Computed values

## La(SeO$_3$)$_2$ (#14)
r²SCAN results
energy above hull: 95 meV/atom
cohesive energy: 4.52 eV/atom
density: 4.44 g/cm³

## HfTiO4 (P-1)
r²SCAN results
energy above hull: 16 meV/atom
cohesive energy: 7.28 eV/atom
density: 7.40 g/cm³
formation energy with spin-orbit coupling: -3.545 eV/atom
observed: HfTiO4 (Pbcn): density = 7.21 g/cm³; HfTiO4 (orthorhombic alpha-PbO2 type, disordered, Pbcn): formation enthalpy = -2034 kJ/mol (powder, 298 K, oxide-melt solution calorimetry with tabulated oxide enthalpies)

## Ba$_2$HgB$_2$S$_6$ (#12)
r²SCAN results
energy above hull: 55 meV/atom
cohesive energy: 4.34 eV/atom
density: 4.34 g/cm³
formation energy with spin-orbit coupling: -1.190 eV/atom

## Ba6SbP2Cl3 (C2/m)
r²SCAN+rVV10 results
energy above hull: 37 meV/atom
cohesive energy: 4.23 eV/atom
density: 4.24 g/cm³
formation energy with spin-orbit coupling: -1.962 eV/atom